First-principles data

Task: estimate the r²SCAN result for orthorhombic MgSiN2 in Pna21.
Answer: 300 K volume 10.71 Å^3/atom, ρ(300 K) 3.12 g/cm^3, static bulk modulus 186 GPa, incompressibility at 0 K 181 GPa, incompressibility at 300 K 180 GPa and Cp(300 K) 61.2 J/(mol K)
In experiments on MgSiN2 (Pna21), the density is 3140 kg/m³, or 3.14 g/cm³ (ceramic, 300 K), the bulk modulus is 184 GPa (powder) and the heat capacity is 61.72 J/(mol K) (polycrystal, 300 K, adiabatic calorimetry).

Task: estimate the r²SCAN result for Li2(BF4)F in I4_1/amd.
Answer: isochoric heat capacity CV at T = 50 K 26.4 J/(mol K), isochoric heat capacity CV at T = 100 K 64.0 J/(mol K), isochoric heat capacity CV at T = 200 K 116.0 J/(mol K), isochoric heat capacity CV at T = 298 K 144.0 J/(mol K), isochoric heat capacity CV at T = 600 K 179.2 J/(mol K) and isochoric heat capacity CV at T = 1000 K 191.2 J/(mol K)

Task: estimate the r²SCAN+rVV10 result for PtV5Te12 in Cm.
Answer: hull distance 107 meV/atom, E_coh 3.80 eV/atom, density of states at the Fermi energy 0.45 per eV per atom, Sommerfeld parameter γ from the bare DOS at EF 19.1 mJ/(mol K²), mass per unit volume 6.95 g/cm^3 and ΔHf (incl. SOC) -0.416 eV/atom

Task: estimate the Eliashberg theory (on r²SCAN's linear response, with PBEsol's spin-orbit correction) result for LaSn3 in R-3m (spin-orbit: if heavy).
Answer: Tc from the isotropic Eliashberg equations using r2SCAN with any SOC correction applied 3.1 K, anisotropic Eliashberg Tc with the r2SCAN functional (incl. SOC correction, if any) 3.1 K, electron-phonon coupling strength from r²SCAN with any correction for spin-orbit interaction 0.79, logarithmic average phonon frequency ω_log in r2SCAN, including any spin-orbit correction 7.7 meV, Sommerfeld coefficient γ (r2SCAN, SOC-corrected where applicable) 8.48 mJ/(mol K²) and clean-limit London penetration depth (r2SCAN, with any spin-orbit correction) 61 nm
Experiment gives LaSn3 (Pm-3m) a Sommerfeld coefficient of 11.6 mJ/(mol K²).

Q: What does PBEsol+DMFT give for NbAl2W12 in I4/m?
A: The γel is 17.87 mJ/(mol K²).

Q: What does PBEsol+DMFT give for TiNbSn2As2 in P4mm?
A: The γel is 4.146 mJ/(mol K²).

Q: What does r²SCAN give for Sr3Pt2In2 in Pbcm?
A: The hull distance is 4 meV/atom, the E_coh is 3.89 eV/atom, the density of states at the Fermi energy is 0.40 per eV per atom, the Sommerfeld parameter γ from the bare DOS at EF is 6.58 mJ/(mol K²), the mass per unit volume is 7.52 g/cm^3 and the ΔHf (incl. SOC) is -0.792 eV/atom.

Q: What does r²SCAN give for Cu14InGa in P4/mmm?
A: The hull distance is 29 meV/atom, the E_coh is 3.74 eV/atom, the density of states at the Fermi energy is 0.30 per eV per atom, the Sommerfeld parameter γ from the bare DOS at EF is 11.2 mJ/(mol K²) and the mass per unit volume is 9.12 g/cm^3.

Task: estimate the r²SCAN+rVV10 result for AgCd2GaTe4 in I-42m.
Answer: phonon contribution to the entropy (T = 50 K) 80.0 J/(mol K), phonon contribution to the entropy (T = 100 K) 171.2 J/(mol K), phonon contribution to the entropy (T = 200 K) 292.8 J/(mol K), phonon contribution to the entropy (T = 298 K) 368.8 J/(mol K), phonon contribution to the entropy (T = 600 K) 506.4 J/(mol K) and phonon contribution to the entropy (T = 1000 K) 608.0 J/(mol K)

Task: estimate the r²SCAN+U+rVV10 result for AgPbMnBr6 in P312.
Answer: hull distance 54 meV/atom, density of states at the Fermi energy 0.56 per eV per atom, Sommerfeld parameter γ from the bare DOS at EF 11.88 mJ/(mol K²), mass per unit volume 5.30 g/cm^3 and ΔHf (incl. SOC) -0.790 eV/atom

Q: What does r²SCAN give for V3Mn in Cmcm?
A: The hull distance is 50 meV/atom, the E_coh is 4.37 eV/atom, the density of states at the Fermi energy is 0.91 per eV per atom, the Sommerfeld parameter γ from the bare DOS at EF is 8.56 mJ/(mol K²) and the mass per unit volume is 6.69 g/cm^3.

Q: What does r²SCAN give for V4Mo2Cr3 in P-3m1?
A: The hull distance is 65 meV/atom, the E_coh is 4.49 eV/atom, the density of states at the Fermi energy is 0.75 per eV per atom, the Sommerfeld parameter γ from the bare DOS at EF is 16.02 mJ/(mol K²) and the mass per unit volume is 7.56 g/cm^3.